Crystal	Space group	Functional	Mass density at 300 K [g/cc]	Bulk modulus K_0 in the static approximation [GPa]	Bulk modulus at 0 K [GPa]	Bulk modulus at 300 K [GPa]	Constant-pressure heat capacity at 300 K [J/(mol K)]	Mass-specific heat capacity at 300 K [J g⁻¹ K⁻¹]	lab value
nevskite (bismuth monoselenide) (BiSe)	-	r²SCAN+rVV10	7.84	32	31	27	49.8	0.173	density = 7.98 g/cm³, heat capacity = 55.5 J/(mol K) (298.15 K)
orthorhombic trizinc divanadate (Zn3V2O8)	Cmce	DFT (r2SCAN)	4.85	130	127	123	250	0.585	density = 5000 kg/m³, bulk modulus = 120 GPa (298 K, X-ray diffraction)
beta-distrontium silicate (Sr2SiO4)	-	DFT (r2SCAN)	4.47	91	89	86	133.0	0.497	heat capacity = 134.3 J/(mol K) (298.15 K, evaluated compilation); Sr2SiO4 (phase not stated): density = 4.5 g/cm³
rhombohedral In3Te4	R-3m	r²SCAN+rVV10	6.43	31	30	25	176.4	0.206	-
hexagonal dilithium peroxide (Li2O2)	-	DFT (r2SCAN)	2.31	80	74	71	76.8	1.68	density = 2.31 g/cm³, bulk modulus = 94.77 GPa (powder, synchrotron XRD in a diamond anvil cell to 57 GPa), heat capacity = 16.9 cal/(mol K) (hexagonal, 298 K)
tetragonal SrNi2P2	I4/mmm	DFT (r2SCAN)	5.21	78	76	74	118.0	0.443	-
alpha-TeO2	P41212	DFT (r2SCAN)	5.77	40	38	36	60.3	0.378	density = 5.75 g/cm³, bulk modulus = 43.7 GPa (paratellurite, 298 K, adiabatic), heat capacity = 63.9 J/(mol K) (298 K)
cubic calcium difluoride (CaF2)	Fm-3m	DFT (r2SCAN)	3.16	90	86	83	67.5	0.865	density = 3.181 g/cm³ (fluorite, 293 K, X-ray density), bulk modulus = 86 GPa (from measured single-crystal elastic constants), heat capacity = 68.7 J/(mol K) (fluorite, 298 K)
CdI2-type hafnium(IV) sulfide (HfS2)	-	r²SCAN+rVV10	5.93	29	28	26	68.1	0.281	density = 6.03 g/cm³, bulk modulus = 31.9 GPa
orthorhombic YGe3	Cmcm	DFT (r2SCAN)	6.06	80	79	75	99.6	0.324	-
BaTi2O5	C2	DFT (r2SCAN)	5.03	129	125	122	156.8	0.500	density = 5.2 g/cm³ (monoclinic, single crystal)
BaBiO(BO3)	Pnma	DFT (r2SCAN)	6.35	51	49	46	130.2	0.309	-
orthorhombic ScCr6Ge6	Amm2	DFT (r2SCAN)	6.53	85	83	79	313	0.396	-